First-principles data

tetragonal niobium cobalt ruthenium boride Nb2CoRu5B2 (space group P4/mbm, no. 127)
functional: r2SCAN
calculated band gap: 0.00 eV

ZrNb2C3 (space group P-3m1)
functional: r2SCAN
atomic volume: 11.8 Å3/atom

BiCd2O2(AsO4) (space group Cmc21)
functional: HSE06, on the structure from r2SCAN, of the electrons alone, at long wavelengths
Δn (HSE06): 0.117
HSE06 refractive index: 1.975

cubic Fe3In intermetallic (space group Pm-3m, no. 221)
functional: HISS
softest optical mode frequency at q = 0 (negative if unstable): 134.7 cm^-1

tetragonal AgInGeTe4 (space group I-4, no. 82)
functional: r2SCAN+rVV10 and r2SCAN
position of the strongest Raman peak: 125 cm^-1
percentage contribution of the strongest mode to the total integrated Raman intensity: 27
scattering efficiency of the most intense Raman band: 29000 ×10⁻⁹ per cm per sr
total Raman efficiency S_tot: 110000 ×10⁻⁹ per cm per sr
average electronic dielectric constant: 11.16

rhombohedral lanthanum aluminate, Mg_{Al}-Mg_{Al} pair
functional: PBE0
remark: the host may rearrange around Mg_Al–Mg_Al(+1); a level of Mg_Al–Mg_Al may be missing
binding energy for Mg_{Al}^× + Mg_{Al}^• -> (Mg_{Al}–Mg_{Al})^• (energy released on pairing): 0.54 eV

orthorhombic holmium nickel germanide HoNiGe (space group Pnma, no. 62)
functional: r2SCAN
atomic volume: 17.3 Å3/atom

tetragonal manganese nickel phosphide MnNi5P (space group P4/mmm, no. 123)
functional: r2SCAN
mean density of states in a window of roughly ±0.2 eV centred on E_F: 0.555 states/eV per atom
spin polarisation in the vicinity of the Fermi level: 3.47 %
largest local spin magnetic moment μ_spin: 3.780 Bohr magnetons

trigonal rubidium lead nickel fluoride Rb3Pb2NiF9 (space group P-3m1, no. 164)
functional: HSE06
magnitude of the largest Ni magnetic moment within atomic spheres: 1.75 Bohr magnetons

Zr3RuCd2 (space group P4/mmm), on the lattice of Ti3RuCd2
functional: PET-OMat-S (machine-learned potential)
softest optical mode frequency at q = 0 (negative if unstable): 80.60 cm^-1

monoclinic cobalt neptunium bromide Co2NpBr8 (space group C2/m, no. 12)
functional: r2SCAN+U+rVV10
energy above the convex hull: 88 meV atom⁻¹
theoretical density: 4.80 g/cm³
formation enthalpy with spin-orbit coupling: -1.004 eV per atom

orthorhombic ReIr5 intermetallic (space group Cmmm, no. 65)
functional: PET-OMAD-S (machine-learned potential)
softest optical mode frequency at q = 0 (negative if unstable): 102.5 cm^-1

tetragonal Sc2CoCu intermetallic (space group P4/mmm, no. 123)
functional: r2SCAN
G: 51.2 GPa
modulus of elasticity: 130 GPa
Poisson's ratio ν: 0.27
theoretical density: 5.39 g/cm³
bulk modulus B: 94.0 GPa
universal anisotropy index A^U: 0.04

rhombohedral CuGaTe2 (copper gallium telluride) (space group R3m, no. 160)
functional: r2SCAN+rVV10
calculated fundamental gap including spin–orbit effects: 0.00 eV
expt.: CuGaTe2 (I-42d): band gap 1.2 eV

RbMgAsCl6 (space group P312)
functional: PET-OMAD-S (machine-learned potential)
softest optical mode frequency at q = 0 (negative if unstable): 48.30 cm^-1

C (space group Fd-3m)
functional: HSE06@PBE
calculated band gap: 5.25 eV
expt.: band gap 5.5 eV (diamond, 298 K)